| Crystal | Space group | System | Functional | Remark | Result | expt. |
|---|---|---|---|---|---|---|
| RuCO3 | R-3c, no. 167 | - | r²SCAN | - | net magnetization 0.00 μB per atom | - |
| (NS2)(AsF6) | C2/m, no. 12 | - | r²SCAN+D4 | - | mean atomic volume 15.5 Å3/atom | - |
| ThGa3N | P4/nmm, no. 129 | - | r²SCAN | - | net magnetization 0.00 μB per atom | - |
| LaScO3 | P-6m2 | - | vdW-DF-C09 | - | formation energy per atom -3.40 eV per atom | - |
| ScOF | Pmmn, no. 59 | - | r²SCAN+rVV10 | - | mean atomic volume 11.5 Å3/atom | ScOF (P21/c): volume = 11.46 Å³/atom (diffraction) |
| KScPt2 | R-3m, no. 166 | - | r²SCAN | - | ρ_calc 7.56 g cm⁻³; atomization energy per atom 4.60 eV per atom; total DOS at the Fermi energy 0.09 per eV per atom | - |
| Ta3Sb | Pm-3n | - | r²SCAN | - | ρ_calc 15.08 g cm⁻³; E_compound − E_competing phases -7 meV per atom; atomization energy per atom 6.77 eV per atom; total DOS at the Fermi energy 0.30 per eV per atom | - |
| Li2CaGeO4 | I-42m, no. 121 | - | r²SCAN | - | compression modulus 93 GPa | - |
| Mg3ZnTe4 | P-43m | - | HSEsol | - | calculated band-gap energy 2.74 eV | - |
| NbTe2 | P6_3/mmc, no. 194 | - | r²SCAN | - | formation energy per atom -0.55 eV per atom | - |
| 3R-CuScO2 | - | - | r²SCAN | doubtful | harmonic average of the effective mass of holes over crystal directions 0.946 m_e | - |
| WTeO5 | P21 | - | HSE | - | calculated band-gap energy 3.59 eV | - |
| Ac2CoGaO6 | Fm-3m, no. 225 | - | r²SCAN+U | - | shear modulus 121 GPa; elastic modulus 301 GPa | - |
| TaSnSe4 | P2/m, no. 10 | - | rev-vdW-DF2 | - | mean atomic volume 25.7 Å3/atom | - |
| double perovskite Cs2AgInBr6 | - | - | PET-OMAD-S (machine-learned potential) | - | mean atomic volume 32.5 Å3/atom | - |
| BaCrS2 | P4/nmm, no. 129 | - | HSE | - | calculated smallest direct band-gap energy E_g,dir 1.14 eV | - |
| Li11Bi2I5 | R3m, no. 160 | - | r²SCAN | - | calculated smallest direct band-gap energy E_g,dir 1.66 eV | - |
| 6R-TaSe2 | - | freestanding sheet, N = 3 layers | PBE+D3(BJ) | - | cleaving energy 0.71 J m-2 | - |
| HfMoC | P3m1 | - | PET-MAD-S 1.6 (machine-learned potential) | - | C44 33.37 GPa; Poisson's ratio (Voigt–Reuss–Hill average) 0.351; longitudinal wave velocity of the polycrystalline aggregate 5.162 km/s; transverse acoustic velocity v_T in polycrystalline form 2.474 km/s; Debye characteristic temperature from elastic data 344.3 K | - |
| ThCuSbO | P4/nmm | - | r²SCAN | - | ρ_calc 9.58 g cm⁻³; E_compound − E_competing phases 31 meV per atom; atomization energy per atom 5.71 eV per atom; total DOS at the Fermi energy 0.05 per eV per atom | - |
| Hf2Ti2VN5 | I4/mmm, no. 139 | under an applied pressure of 8 GPa | GGA-PBEsol | - | mean atomic volume 9.8 Å3/atom | - |
| Nd2NiPbSb | Pmm2, no. 25 | - | GGA-PBE | - | ρ_calc 8.11 g cm⁻³; E_compound − E_competing phases 39 meV per atom; total DOS at the Fermi energy 0.67 per eV per atom | - |
| hexagonal CdSe | - | - | GGA-PBEsol | - | a-axis lattice constant 4.308 Å; unit-cell edge length c 7.031 Å; ρ_calc 5.625 g cm⁻³; mean NN distance 2.636 Å | a = 4.3, c = 7.002 Å (wurtzite), density = 5.66 g/cm³ (cadmoselite, wurtzite type, X-ray density) |
| TiMoC | R3m, no. 160 | - | MACE-MPA-0 (machine-learned potential) | doubtful: the cell is unstable against strain in DFT | C11 372.0 GPa; C12 150.4 GPa; C13 125.7 GPa; C33 300.8 GPa; C44 0.91 GPa | - |